compound, source, unit cell volume [Å³]
"Tl2Mn2O7 (Fd-3m, 88 atoms per cell, single crystal, 296 K, single-crystal X-ray diffraction)", lab-measured, 967.9